1. brannerite-type V$_{2}$CdO$_{6}$, F$_\text{O}$ defect, Wyck. 4i, x/a = 0.33, y/b = 0, z/c = 0.87: r2SCAN with HSE06 band edges (remark: further charges may be stable) unpaired electron count at charge +1 0.00, unpaired electron count at charge 0 1
2. CuSr$_{2}$O$_{2}$Br (R-3m), N$_\text{O}$ defect: r2SCAN with HSE06 band edges unpaired electron count at charge +1 2, unpaired electron count at charge 0 1, unpaired electron count at charge -1 0.00
3. AmCu$_{2}$LaSrO$_{6}$ (I4mm): r2SCAN ΔE$_{hull}$ 56 meV per atom, crystal binding energy relative to isolated atoms 5.39 eV atom⁻¹, crystallographic density D$_{x}$ 7.95 g cm⁻³, DFT+SOC formation energy -2.423 eV atom⁻¹
4. Al$_{2}$InY$_{2}$ (P4/mbm): r2SCAN N(E$_{F}$) 0.55 per eV per atom
5. Ni6InSb (P-6m2): vdW-DF2 softest optical mode frequency at q = 0 (negative if unstable) 78.50 1/cm
6. ZnGa2O4 (Imma), interstitial O: r2SCAN with HSE06 band edges (remark: further charges may be stable) ZPL energy for hole capture by the -1 charge state 2.54 eV, relaxation energy E$_{rel}$ (hole capture, initial charge -1) 1.94 eV
7. Sr3Ga3Ge2SbO14 (P321), electrons: HSE06 + spin-orbit coupling 600 K Seebeck coefficient when doped to 1e+18 carriers per cubic centimeter -462 uV/K, 600 K Seebeck coefficient when doped to 1e+19 carriers per cubic centimeter -267 uV/K, 600 K Seebeck coefficient when doped to 1e+20 carriers per cubic centimeter -103 uV/K
8. Ni$_{2}$MgY$_{2}$ (P4/mbm), spin-orbit: if heavy: anisotropic Eliashberg theory in r2SCAN anisotropic Eliashberg T$_{c}$ (r2SCAN, with any spin-orbit correction) 0.4 K
9. SnZnMn$_{4}$C$_{2}$ (P-6m2): r2SCAN bulk modulus K 104 GPa
10. Sr2SnO2S2 (C2/m), (010) surface, 9.5 Å film: HSE06 surface ionisation energy 4.20 eV
11. CsAgHfS3 (P21/m): HSE06 calculated bandgap 1.81 eV
12. CoYC (001) (P4$_{2}$/mmc): r2SCAN electron work function 1.97 eV
13. MgSr$_{2}$BaSi$_{2}$O$_{8}$ (P-3m1), K$_\text{Ba}$ defect, in the growth regime where the defect forms most readily: r2SCAN with HSE06 band edges (remark: further charges may be stable) formation energy ΔE$_{f}$ with the Fermi level at the center of the bandgap -0.89 eV
14. Ni$_{4}$MnPd$_{4}$ (I4/mmm): r2SCAN crystallographic density D$_{x}$ 10.17 g cm⁻³, average nearest-neighbor distance 2.566 Å, unit-cell parameter a 7.898 Å, unit-cell parameter c 3.745 Å, avg. NN distance at the Mn site (12 neighbors) 2.595 Å
15. BiGa2Al(BO3)4 (C2): r2SCAN average Bader volume of Bi 16.4 Å³, average Bader volume of Ga 6.8 Å³, average Bader volume of Al 3.3 Å³, average Bader volume of B 1.4 Å³, average Bader volume of O 12.7 Å³
16. NASICON-type AgHf$_{2}$P$_{3}$O$_{12}$: r2SCAN static relative permittivity 12.1
17. tetragonal LaCrO4 (I41/amd, No. 141): r2SCAN+U G-modulus 34.5 GPa, Young's modulus of elasticity 94.0 GPa, Poisson's coefficient ν 0.36, crystallographic density D$_{x}$ 4.71 g cm⁻³, bulk modulus 108 GPa, A$_{U}$ 7.5
18. half-Heusler CoTiSb, (001)-plane biaxial strain: +1.5%, cell clamped out of plane: PBEsol hole effective mass (harmonic mean over directions) 0.775 m₀, energy relative to the unstrained structure 7.885 meV per atom, avg. in-plane stress (+ = tension) 5.240 GPa [experiment: unstrained CoTiSb (half-Heusler C1b, F-43m): hole mass = 1.9 m_e (single crystal, heavy holes, ARPES)]
19. TaO (Pm-3m): r2SCAN V$_{zz}$ at the Ta nucleus -31.9 ×10²¹ V/m², η$_{Q}$(Ta) 0.00, magnitude of C$_{Q}$(Ta) 2445 MHz, maximum tantalum nuclear quadrupole resonance (NQR) frequency 524 MHz, V$_{zz}$ at the O nucleus -1.98 ×10²¹ V/m², η$_{Q}$(O) 0.00
20. SrHBr(001)/MgO(100) interface: r2SCAN+rVV10 work of interfacial separation 0.277 J m⁻², minimum atom–atom distance between film and substrate 3.15 Å, interface dipole potential step ΔV -0.242 eV
21. Al$_{5}$GaZn (P4/mmm): r2SCAN G-modulus 19.6 GPa, Young's modulus of elasticity 54.2 GPa, Poisson's coefficient ν 0.38, crystallographic density D$_{x}$ 3.76 g cm⁻³, bulk modulus 77.0 GPa, A$_{U}$ 2.7
22. CdK$_{2}$Cs$_{2}$P$_{2}$ (R-3m): HSE06 calculated bandgap 1.36 eV
23. Pd$_{4}$Se (P-42$_{1}$c), +3.6% [001] uniaxial strain: r2SCAN softest optical mode frequency at q = 0 (negative if unstable) 66.03 1/cm
24. Rh$_{2}$MoTi$_{3}$ (P-3m1): r2SCAN mean density of states in a window of roughly ±0.4 eV centred on E$_{F}$ 0.492 states/eV per atom